(100)-oriented orthorhombic MoIr2 surface (Pnma, #62), 4.8 Å thick film by HSE06 => calculated band-gap energy 0.00 eV
2H-CuAlO2, ε_biax = +0.5% in the (10-10) plane by PBEsol => calculated band-gap energy 1.83 eV
orthorhombic VW2C2N (Amm2, #38) by PBEsol => calculated band-gap energy 0.00 eV
orthorhombic Al2STe2 (Imm2, #44) by r²SCAN+D3(BJ) => calculated band-gap energy 2.83 eV
orthorhombic CoNi3Cu4 (Fmm2, #42) by PBEsol+DMFT => calculated band-gap energy 0.00 eV
Rb2NaSc3F12 (R-3m) by HSE06 => calculated band-gap energy 8.34 eV
orthorhombic V3O5F (Pmn2_1, #31) by HSE06 => calculated band-gap energy 1.37 eV
cubic Ga12Al3BiP16 (I-43m, #217), start: r²SCAN by GW (G₀W₀@r²SCAN) => calculated band-gap energy 1.10 eV
monoclinic CoPtSe4 (P2/m, #10), uniaxially strained by +3% along [010], zero transverse strain by HSE06 => calculated band-gap energy 0.00 eV
monoclinic ordered GeSe0.75S0.25 (Pm, #6) by HSE06 => calculated band-gap energy 1.48 eV [expt.: GeSe0.75S0.25 (alloy, Pnma): band gap = 1.27 eV (nanostructure, diffuse reflectance)]
orthorhombic BAl3N3P (Amm2, #38) by HSE06 => calculated band-gap energy 1.65 eV
trigonal Sr3Ag2Mg2P4 (P-3m1, #164), ε_biax = +1% in the (10-10) plane by HSE06 => calculated band-gap energy 0.78 eV